{"compound": "trigonal magnesium antimonide", "system": "+3% biaxial strain in the (0001) plane", "method": "DFT-PBEsol", "volume [Å³ per atom]": 26.8, "experiment": "unstrained Mg3Sb2 (P-3m1): volume = 26.18 Å³/atom (diffraction)"}
{"compound": "KH (potassium hydride)", "space_group": "Fm-3m, cubic", "method": "DFT-PBE", "volume [Å³ per atom]": 23.1, "experiment": "volume = 23.15 Å³/atom (diffraction)"}
{"compound": "purple plague (AuAl2)", "method": "revPBE", "volume [Å³ per atom]": 19.0, "experiment": "volume = 18.00 Å³/atom (diffraction)"}
{"compound": "TiRuAgAl", "space_group": "I-4m2, tetragonal", "method": "DFT-PBEsol", "volume [Å³ per atom]": 14.8}